crystal; space group; system; experiment; theory; remark; cell volume per atom [Å3/atom]
MoSi3C4; Amm2; at 6 GPa; -; GFN1-xTB (tight binding); -; 11.6
Ta4Mo3; I4/mmm; -2% uniaxial strain along [100]; -; revTPSS; -; 16.5
Ti3Ag; Pm-3n; -; Ti3Ag (P4/mmm): volume = 17.31 Å³/atom (diffraction); r2SCAN+SOC; -; 16.7
T′-La2CuO4; -; -; La2CuO4 (Cmce): volume = 13.63 Å³/atom (diffraction); AM05; -; 14.1
LiSiBO4; I-4; -; volume = 9.29 Å³/atom (diffraction); r2SCAN; -; 9.4
NbAu3; Pmmn; -; -; HSE06; -; 17.2
LiNb8O14; Pbam; -; -; r2SCAN; -; 12.2
MnAlBO4; Pnma; -; -; r2SCAN+U; -; 9.3
KLiSrI4; P21/m; -; -; r2SCAN+rVV10; -; 38.5
ilmenite CdTiO3; -; -; volume = 11.85 Å³/atom (diffraction); r2SCAN; -; 11.8
Rh5Zn2GaB2; P4/mbm; -; -; r2SCAN; -; 12.3
Ni2AuCd; P4/mmm; -; -; OFR2; -; 14.0
WMoS3Se; P3m1; +3.6% uniaxial strain along [0001]; -; GFN1-xTB (tight binding); doubtful: it relaxed to a cell whose proportions differ from the given one's by over 8%; 18.3
Ga5BP4Sb2; Pmm2; -; -; PBEsol; -; 20.8
LaPt4Zn2Al; R-3m; -; -; PET-MAD-S 1.6 (machine-learned potential); -; 17.3
Pb2Ti3O8; C2/m; -; -; r2SCAN+rVV10; -; 13.6
AgTaW2Mo4; P4/mmm; -; -; PBEsol; -; 15.9
Cd3ZnS4; P-43m; -; -; r2SCAN+rVV10; -; 23.5
Mg2HgSSe2; P3m1; -; -; r2SCAN; -; 26.1
W2Pd2AgAu; Imma; at 8 GPa; -; PET-OMat-S (machine-learned potential); -; 15.6
YBi2O4Cl; P4/mmm; -; volume = 16.46 Å³/atom (diffraction); r2SCAN; -; 16.7
SnGe5C2; Pmm2; -; -; r2SCAN; -; 17.0
MgSnZn4O6; P3; -; -; SevenNet-l3i5 (machine-learned potential); -; 13.5
In4P3Sb; Amm2; -0.75% biaxial strain in the (100) plane; -; PBEsol; -; 27.3
InBr; Cmcm; -1.5% biaxial strain in the (010) plane; unstrained InBr (Cmcm): volume = 32.67 Å³/atom (diffraction); PET-OMAD-S+D3(BJ) (machine-learned potential); -; 28.1
ScCu9In2; R-3m; -; -; r2SCAN; -; 14.1
PdPt3Se8; R-3m; -; -; r2SCAN+rVV10; -; 22.5
Ca3SiO; Pnma; -; volume = 20.98 Å³/atom (diffraction); r2SCAN; -; 20.8
melilite-type Sr2MgGe2O7; -; -; -; r2SCAN; -; 14.8
CsPrGaPS2; Cmcm; -; -; r2SCAN+rVV10; -; 29.7
Sr2NiWO6; I4/m; -; volume = 12.22 Å³/atom (diffraction); r2SCAN; -; 12.2
Cu(C3H4O3N)2·2H2O; P-1; -; volume = 9.14 Å³/atom (100 K, diffraction); r2SCAN+rVV10; -; 8.6